orthorhombic BaTiO₃ [C222₁] / DFT-r2SCAN / cell volume per atom: 13.3 Å3/atom [experiment: BaTiO3 (R3m): volume = 12.85 Å³/atom (diffraction)]